| Compound | Space group | System | Method | Remark | Result | experimental value |
|---|---|---|---|---|---|---|
| Mg₃Ag₂Au intermetallic | P3̄m1, trigonal | - | DFT-r2SCAN | metallic, and in good metals electrons carry most of the heat | bulk/shear modulus ratio 2.42; speed of sound (longitudinal) 4.00 km s⁻¹; shear sound velocity 2.06 km s⁻¹; mean sound velocity vm 2.31 km s⁻¹; θ_Debye 263 K; minimum lattice thermal conductivity 0.66 W/mK | - |
| Mg₈Ni₇RuRh₈In₈ | F4̄3m, cubic | - | DFT-r2SCAN | - | ρ_calc 8.43 g cm⁻³; decomposition energy (negative if stable) 21 meV per atom; cohesive energy 3.98 eV/atom; electronic density of states at the Fermi level N(EF) 0.35 per eV per atom | - |
| Tl₂Cu₃(SeO₃)₆ | P1̄, triclinic | - | Boltzmann equation in r²SCAN+U | without scattering by spins | lattice thermal conductivity anisotropy κ_max/κ_min at 300 K (r2SCAN+U, BTE) 2.46; r2SCAN+U BTE phonon thermal conductivity κph in the direction of poorest heat conduction at 300 K 0.85 W/mK; average lattice thermal conductivity at 300 K (r2SCAN+U) 1.34 W/mK | - |
| Sr₂Au₄Zn₃Bi intermetallic | P4̄m2, tetragonal | - | DFT-r2SCAN | - | real relative permittivity (n² − k²) at 633 nm -13; imaginary part of the dielectric function at 633 nm 18 | - |
| RbInO₂ (rubidium indium oxide) | R3̄m, rhombohedral | - | DFT-r2SCAN | - | dNN(In–O) 2.23 angstrom; dNN(Rb–O) 2.84 angstrom | - |
| hexagonal BN | - | diffusion of interstitial S, neutral | RPA+ on HSE06's orbitals | this method missed its lab check | migration energy within the (0 0 1) plane 0.12 eV | - |
| In₄N₃P | P4̄3m, cubic | - | AM05 | - | volume per atom 18 Å³/atom | - |
| Sc₃TaC₃ (scandium tantalum carbide) | C2/m, monoclinic | - | r²SCAN+rVV10 | - | bulk elastic modulus 151 GPa | - |
| YIrSn2 | Cmcm | - | DFT-r2SCAN | - | number of electrons in occupied 5p states per Sn atom 2.7; centre of gravity of the occupied Sn 5p states with respect to the Fermi energy -3.86 eV | - |
| GaAlBi₂ intermetallic | I4̄2d, tetragonal | (110) facet, 6.7 Å thick | PET-OMat-S (machine-learned potential) | - | γ_surf 0.3 J/m² | - |
| InGeO3 | P-31m | O vacancy | r²SCAN with HSE06 band edges | - | number of singly occupied orbitals in the +2 charge state 0.00; number of singly occupied orbitals in the +1 charge state 1; number of singly occupied orbitals in the 0 charge state 0.00 | - |
| Y₅Si₂Sb | I4/mcm, tetragonal | - | DFT-r2SCAN | - | formation energy per atom -0.9 eV/atom | - |
| I₈BrCl₃ | P1, triclinic | -2.25% (100) biaxial strain, out-of-plane dimension fixed | HSE06+D3(BJ) | - | calculated min. direct gap 2.383 eV; energy relative to the unstrained structure 3.165 meV per atom; mean in-plane stress σ∥ (positive = tensile) -0.636 GPa | - |
| β-CuCNS | P6₃mc, hexagonal | under +2.25% shear between [0001] and [112̄0] | DFT-HSE06 | - | calculated min. direct gap 3.556 eV; hole effective mass (harmonic mean over directions) 0.758 m0; energy relative to the unstrained structure 0.266 meV per atom; shear stress τ 0.204 GPa | CuCNS (rhombohedral beta-CuCNS, R3m): smallest direct gap 3.84 eV (film, UV-vis absorption) |
| (C₆H₈N₂)(C₆Br₂F₄) | P1̄, triclinic | - | r²SCAN+rVV10 | - | volume per atom 12 Å³/atom | volume 12.06 Å³/atom (106 K, diffraction) |
| Zn₂SeTe | P3m1, trigonal | - | DFT-HSE06 | - | calculated min. direct gap 1.480 eV; hole effective mass (harmonic mean over directions) 0.288 m0 | ZnSe0.5Te0.5 (alloy, F-43m): band gap 2.12 eV |
| HgCd2Te3 | Cc | - | r²SCAN+rVV10 with the gap of HSE06, with independent particles | - | Im(ñ) of the film at 633 nm 0.35; film n at 633 nm 3.21 | - |
| TlIn₂F₇ (thallium indium fluoride) | Cmmm, orthorhombic | - | DFT-r2SCAN | - | energy above hull (E_hull) 0.0 meV per atom; cohesive energy 3.97 eV/atom; ρ_calc 6.16 g cm⁻³; energy of formation including the spin-orbit interaction -2.644 eV/atom | - |
| BaMg₈Cd₇O₁₆ (barium magnesium cadmium oxide) | P1̄, triclinic | - | r²SCANh | - | volume per atom 12 Å³/atom | - |
| MgV6Ge6 | P6/mmm | - | DFT-r2SCAN | - | interband ε2 at 3 eV 12; interband ε2 at 5 eV 17 | - |
| berlinite (AlPO₄) | - | - | DD-RSH-CAM | - | calculated DD-RSH-CAM Eg(min. direct) − Eg(fundamental) 0.09 eV | - |
| rock-salt TiN | - | - | DFT-r2SCAN | - | Ti phonon band center 253 cm-1; N phonon band center 534 cm-1 | - |
| LuRhO₃ perovskite | - | - | DFT-r2SCAN | - | mean Bader charge on lutetium atoms 2.22 e; mean Bader charge on rhodium atoms 1.31 e; mean Bader charge on oxygen atoms -1.17 e | - |
| melt-quenched amorphous Ge₀.₃₄Te₀.₆₆ | - | - | r²SCAN+rVV10 | a learned potential made the glass; this method failed its lab check; its conductivities tend to be low | thermal conductivity at 100 K from Allen-Feldman theory 0.132 W/mK; thermal conductivity at 150 K from Allen-Feldman theory 0.136 W/mK; thermal conductivity at 200 K from Allen-Feldman theory 0.138 W/mK; thermal conductivity at 250 K from Allen-Feldman theory 0.139 W/mK; thermal conductivity at 400 K from Allen-Feldman theory 0.140 W/mK; thermal conductivity at 500 K from Allen-Feldman theory 0.140 W/mK | - |